We ran MEAM (force field) on rock-salt NbC [Fm3̄m] (+1.5% [001] uniaxial strain) and found that its volume is 11.9 Å^3/atom. In experiments on unstrained NbC (Fm-3m), the volume is 11.16 Å³/atom (diffraction). We ran r²SCAN on KLuS₂ [R3̄m] and found that its volume is 24.8 Å^3/atom. In experiments on KLuS2 (R-3m), the volume is 24.61 Å³/atom (301 K, diffraction). When CoCrO4 [Cmcm] (element: Li) is calculated with r2SCAN+U, the average Li insertion potential is 2.99 V and the theoretical specific capacity for lithium insertion is 147 mAh/g. When Bi2MnS4 [P-1] is calculated with GGA-PBE, the magnetization M is 0.00 μ_B/atom. When TlYTe2 [I4/mcm] is calculated with HSE, the calculated E_g (direct) is 1.72 eV. We ran r2SCAN+rVV10 on CsKPtP2 [Cmcm] and found that its maximum phonon frequency ω_max at the Gamma point (no NAC) is 510 1/cm, its strongest Raman mode frequency is 256 1/cm, its scattering efficiency S of the strongest band at Raman shifts above 50 cm⁻¹ is 4265.9 10⁻⁹ per cm and steradian, its total Raman efficiency S_tot for shifts above 50 cm⁻¹ without LO lines is 10346.2 10⁻⁹ per cm and steradian and its area of the most intense Raman band as a percentage of the total spectral area is 41 %. When LaRhPb [P6̄2m] is calculated with r²SCAN, the ρ is 10.35 g/cm³, the energy relative to competing phases is -41 meV/atom, the E_coh is 4.83 eV atom⁻¹ and the total DOS at the Fermi energy is 0.95 per eV per atom. When HfNbC₂ [P4/mmm] is calculated with GGA-PBEsol, the ρ is 10.60 g/cm³, the ⟨d_NN⟩ is 2.254 Å, the cell length a is 3.204 Å, the unit-cell edge length c is 4.508 Å and the Nb-site bond length averaged over the 6 nearest neighbours is 2.261 Å. We ran HSE on HfSe₂ [R3̄m] and found that its calculated E_g (direct) is 2.25 eV. When HfSe2 (1T, P-3m1) is measured, the smallest direct gap is 2.02 eV (reflectivity). We ran r2SCAN+U on Li₂Ni₃O₅ [C2/m] and found that its volume is 8.4 Å^3/atom. When BeGa₂Se₄ [I4̄] is calculated with GGA-PBE, the magnetization M is 0.00 μ_B/atom. When a sheet of BiSbSe2Te [R-3m] (1 layer) is calculated with SevenNet-l3i5+D3(BJ) (machine-learned potential), the cleaving energy is 0.41 J m-2. When IrS2 [Pa-3] is calculated with r²SCAN (remark: the magnetic order is undecided), the site magnetic moment (max.) is 0.19 μB, the saturation magnetization is 0.17 T, the absolute spin polarisation at the Fermi level is 23 % and the energy advantage of parallel spin alignment over the best alternative arrangement is 0.0 meV per magnetic atom. We ran r2SCAN+rVV10 on Cs₂TeI₄ [P4/mmm] and found that its frequency of the softest optical mode at the Brillouin-zone center is 36 1/cm and its frequency of the highest optical mode at the Γ point (LO–TO splitting included) is 153 1/cm. When SrZrO₃ [Imma] is calculated with r2SCAN+U, the volume is 13.9 Å^3/atom. Experimentally, SrZrO3 (Pnma) has a volume of 13.79 Å³/atom (diffraction). When CuZnMnO₄ [Imma] is calculated with r²SCAN, the volume is 10.2 Å^3/atom. When Hf2TaC2N [P-3m1] is calculated with GGA-PBEsol, the bulk modulus is 293 GPa. When Lu₂NiSn₆ [Cmmm] (spin polarisation off) is calculated with r2SCAN+rVV10, the volume is 23.0 Å^3/atom. Experimentally, Lu2NiSn6 (Cmmm) has a volume of 23.24 Å³/atom (diffraction). When BiAsS3 [P212121] (temperature: 300) is calculated with Boltzmann equation in PET-MAD, on a structure that the potential relaxed and DFT didn't, the average lattice thermal conductivity at room temperature from the Boltzmann transport equation with a machine-learned potential is 0.76 W m⁻¹ K⁻¹, the largest principal value of the lattice thermal conductivity tensor at room temperature (machine learning interatomic potential, phonon BTE) is 0.89 W m⁻¹ K⁻¹, the smallest principal value of the MLIP-based BTE lattice thermal conductivity tensor at room temperature is 0.65 W m⁻¹ K⁻¹, the ratio of maximum to minimum directional lattice thermal conductivity at room temperature from the Boltzmann transport equation with a machine learning interatomic potential is 1.38, the κ_L,avg (300 K, isotopically pure, BTE, MLIP) is 0.76 W m⁻¹ K⁻¹ and the avg. phonon linewidth/frequency (300 K, BTE, ML potential) is 4.2 %. We ran GGA-PBEsol on Mg2OsSi [P63/mmc] and found that its ρ(300 K) is 28.4 μΩ·cm. When LiYTe2 [R-3m] is calculated with DFT-LDA, the lowest zone-centre optic mode frequency (negative when imaginary) is 96.64 1/cm. We ran r²SCAN on MnNiGe [F4̄3m] and found that its volume is 14.5 Å^3/atom. When rock-salt SiC [Fm-3m] is calculated with DFT-LDA (remark: doubtful: it includes the strain energy of another functional's geometry), the energy per atom referenced to form 1 in space group P63mc is 693.6 meV/atom. When parascandolaite (KMgF₃) is calculated with GGA-PBE (remark: doubtful), the harmonic average of the effective mass of holes over crystal directions is 2.691 m_0.